Calculations on hafnium trifluoride (HfF₃) in Pm-3m with r2SCAN+rVV10 yield a largest atomic moment of 0.35 μB, a magnetisation of 0.15 T, a size of the spin polarisation at Fermi level of 88 % and a lead of parallel spins over the best other order of 28 meV per magnetic atom.
With r2SCAN+rVV10, we obtain for SnPuK₂Br₈ in P2/m an energy above hull of 115 meV/atom, a cohesive energy of 3.23 eV/atom, a density of 4.11 g/cm³ and a formation energy with spin-orbit coupling of -1.490 eV/atom.
Calculations on Mo₄W₅ in I4/mmm (-1% isotropic strain within the (100) plane) with r2SCAN meta-GGA yield a lattice constant c of 3.130 Å, a density of 15.43 g/cm³, a mean distance to the nearest neighbour of 2.724 Å, a shortest distance from Mo to its first shell of neighbours of 2.723 Å, a longest distance from Mo to its first shell of neighbours of 2.727 Å and a strain normal to the (100) plane of 0.695 %.
Calculations on cuprite copper(I) oxide (+1.5% isotropic strain within the (111) plane) with r2SCAN meta-GGA yield a volume of 12.9 Å³/atom. In experiments on unstrained Cu2O (Pn-3m), the volume is 12.96 Å³/atom (diffraction).
With r2SCAN meta-GGA, we obtain for RhNiNb₆ in Pm-3 a field gradient Vzz (Nb) of 11.4 ×10²¹ V/m², a field gradient's asymmetry (Nb) of 0.32, a quadrupole coupling size (Nb) of 87.9 MHz, a highest NQR line (Nb) of 14.5 MHz, a field gradient Vzz (Ni) of 0.00 ×10²¹ V/m² and a field gradient Vzz (Rh) of 0.00 ×10²¹ V/m².
Calculations on InCs₂Sb in Amm2 with HSE06 hybrid DFT yield a calculated band gap of 0.59 eV.
With r2SCAN+rVV10, we obtain for NpAuNaSe₃ in Cmcm an electrons per atom (filled shells, Au 5d) of 9.5, a band centre from the valence band top (filled shells, Au 5d) of -3.97 eV, an electrons per atom (filled shells, Np 6d) of 2.4, an electrons per atom (filled shells, Np 5f) of 4.0, a band centre from the valence band top (filled shells, Np 5f) of -0.90 eV and an electrons per atom (filled shells, Se 4p) of 4.5.
With r2SCAN+rVV10, we obtain for amorphous 64.5SiO₂·26.2GeO₂·9.3Al₂O₃ (remark: a learned potential made the glass; this method failed its lab check; its conductivities tend to be low) a Allen-Feldman thermal conductivity (100 K) of 0.421 W/(m K), a Allen-Feldman thermal conductivity (150 K) of 0.563 W/(m K), a Allen-Feldman thermal conductivity (200 K) of 0.657 W/(m K), a Allen-Feldman thermal conductivity (250 K) of 0.724 W/(m K), a Allen-Feldman thermal conductivity (400 K) of 0.841 W/(m K) and a Allen-Feldman thermal conductivity (500 K) of 0.883 W/(m K).
With r2SCAN meta-GGA, we obtain for BaCu2GaAl2 in Cmcm a shear modulus of 52.2 GPa, a Young's modulus of 127 GPa, a Poisson ratio of 0.21, a density of 5.67 g/cm³, a hydrostatic bulk modulus of 73.5 GPa and a universal anisotropy index of 0.14.
With HSE06 hybrid DFT, we obtain for the (100) surface of Ag3PTe4 in Pmn21 (4.3 Å film) a surface energy of 0.30 J/m2.
Calculations on HfCa₂O₄ in Pbam with r2SCAN, quasi-harmonic to first order yield a mean linear thermal expansion at 300 K by r2SCAN of 10.0 10⁻⁶/K, a mean linear thermal expansion from 300 to 1000 K by r2SCAN of 11.4 10⁻⁶/K, a mean Grüneisen parameter at 300 K by r2SCAN of 1.56 and a thermal pressure coefficient at 300 K by r2SCAN of 3.93 MPa/K.
Calculations on RbAsClF₃ in P-1 with HSE06 hybrid DFT yield a calculated band gap of 5.83 eV.
Calculations on InAg₄Ba₅ in P4/mmm with r2SCAN meta-GGA yield a mean interband ε2 from 800 to 2500 nm of 16.
Calculations on MnCaRb₂Cl₆ in Fm-3m with HSE06 hybrid DFT yield a sizes of the largest moments within atomic spheres (Mn) of 4.48 μB.
With r2SCAN+rVV10, we obtain for Bi₃Nd₅ in P6₃/mcm a reflectance (450 nm) of 43 %, a reflectance (550 nm) of 36 %, a reflectance (633 nm) of 41 % and a reflectance (650 nm) of 42 %.
With r2SCAN+rVV10, we obtain for NpLaCs₂S₄ in P-3m1 a hole mass (in the ab plane) of 1.2 m_e.
With GGA-PBEsol, we obtain for Ti₃TaC₂Ge₂ in Pmm2 (-0.8% uniaxial strain parallel to [001]) a reflectance at 589 nm of 49.69 %, a refractive index at 589 nm of 3.806, an extinction coefficient at 589 nm of 2.676, a refractive index at 193 nm of 1.596 and an extinction coefficient at 193 nm of 2.546.
With r2SCAN + SOC, we obtain for LaY3O6 in Ia-3 a valence spin splitting of 0.00 meV, a valence spin splitting coefficient α of 0.00 eV Å, a conduction spin splitting of 0.00 meV and a conduction spin splitting coefficient α of 0.00 eV Å.
With r2SCAN meta-GGA, we obtain for FeGa3 in P42/mnm a volume of 15.5 Å³/atom. In experiments on it, the volume is 16.07 Å³/atom (diffraction).
Calculations on thorium triselenide (ThSe₃) in P2₁/m with r2SCAN+rVV10 yield an exfoliation energy of 17.6 meV/Å², an exfoliation energy of 53 meV/atom and a layer ionisation energy of 6.30 eV.
With r2SCANh, we obtain for magnesium zirconate (MgZrO₃) in R-3 a calculated least direct gap of 6.05 eV, a calculated band gap with spin-orbit coupling of 6.03 eV, a density of 4.71 g/cm³ and an energy above competing phases of 75 meV/atom.
With GGA-PBEsol, we obtain for the point defect V_N× in Al₃Sc₃N₂O₆ in C2/m (28-atom supercell, elemental reference states) a formation energy of 4.38 eV.
Calculations on Sn₂TiS₄Se₂ in C2/m with B1WC yield a calculated smallest direct gap of 1.107 eV.
Calculations on InMo₂Ti₃ in P4/mmm with r2SCAN meta-GGA yield a field gradient Vzz (Mo) of 5.19 ×10²¹ V/m², a field gradient's asymmetry (Mo) of 0.00, a quadrupole coupling size (Mo) of 2.76 MHz, a highest NQR line (Mo) of 0.828 MHz, a field gradient Vzz (In) of -9.86 ×10²¹ V/m² and a field gradient's asymmetry (In) of 0.00.